Within vdW-DF2, titanium(IV) selenide (TiSe2) in R-3m is found to have an elastic constant C13 of 9.04 GPa, an elastic constant C33 of 31.16 GPa, an elastic constant C44 of 2.00 GPa and a ν (Hill average) of 0.316.
K2PbSnAs2 (potassium lead tin arsenide) in P3m1 was studied in PBEsol, where its elastic constant C13 equals 15.22 GPa, its elastic constant C33 equals 34.31 GPa, its elastic constant C44 equals 14.66 GPa, its ν (Hill average) equals 0.250, its polycrystalline P-wave velocity equals 3.074 km/s and its transverse wave speed c_T in a polycrystalline solid equals 1.774 km/s.
ScZrP2 (scandium zirconium phosphide) in P4/mmm was studied in BEEF-vdW, where its elastic constant C13 equals 37.91 GPa, its elastic constant C33 equals 275.0 GPa, its elastic constant C44 equals 53.43 GPa, its isotropically averaged Drude plasma energy equals 5.120 eV, its Drude plasma frequency for light polarized in the basal plane equals 5.021 eV and its free-carrier plasma energy in the c direction equals 5.312 eV.
AlB2-type chromium diboride was studied in HSE06, where its elastic constant C13 equals 62.30 GPa, its elastic constant C33 equals 392.7 GPa, its elastic constant C44 equals 168.4 GPa, its highest spin magnetic moment among all atomic sites equals 2.477 μ_B, its ν (Hill average) equals 0.144 and its polycrystalline P-wave velocity equals 9.977 km/s. As measured, it has a C13 of 119.7 GPa (single crystal, 300 K, rectangular parallelepiped resonance), a C33 of 343.3 GPa (single crystal, 300 K, rectangular parallelepiped resonance), a C44 of 143.1 GPa (single crystal, 300 K, rectangular parallelepiped resonance), an ordered moment of 0.5 μB (hexagonal C32 (AlB2-type), single crystal, for Cr, neutron scattering) and a Poisson's ratio of 0.206 (single crystal, 300 K, rectangular parallelepiped resonance).
Within rVV10, Li2TiI6 (lithium titanium iodide) in R-3 is found to have an elastic constant C13 of 8.90 GPa, an elastic constant C33 of 29.96 GPa, an elastic constant C44 of 7.57 GPa and a ν (Hill average) of 0.269.
HfMnPd6 intermetallic in P6_3/mmc was studied in PBEsol, where its elastic constant C13 equals 121.8 GPa, its elastic constant C33 equals 337.1 GPa, its elastic constant C44 equals 61.72 GPa, its highest spin magnetic moment among all atomic sites equals 3.849 μ_B and its ν (Hill average) equals 0.326.
Within PBEsol, RhCu2In intermetallic in P4/mmm is found to have an elastic constant C13 of 125.3 GPa, an elastic constant C33 of 218.3 GPa, an elastic constant C44 of 86.74 GPa, a ν (Hill average) of 0.312, a polycrystalline P-wave velocity of 5.039 km/s and a transverse wave speed c_T in a polycrystalline solid of 2.632 km/s.
Within PBEsol, CaLa2PbO6 (calcium lanthanum lead oxide) in R-3 is found to have an elastic constant C13 of 37.28 GPa, an elastic constant C33 of 111.2 GPa, an elastic constant C44 of 37.67 GPa, a ν (Hill average) of 0.272, a polycrystalline P-wave velocity of 4.683 km/s and a transverse wave speed c_T in a polycrystalline solid of 2.620 km/s.
Within PBEsol, InTaF6 (indium tantalum fluoride) in R-3m is found to have an elastic constant C13 of 10.06 GPa, an elastic constant C33 of 20.02 GPa, an elastic constant C44 of 4.40 GPa, a ν (Hill average) of 0.366 and a polycrystalline P-wave velocity of 2.162 km/s.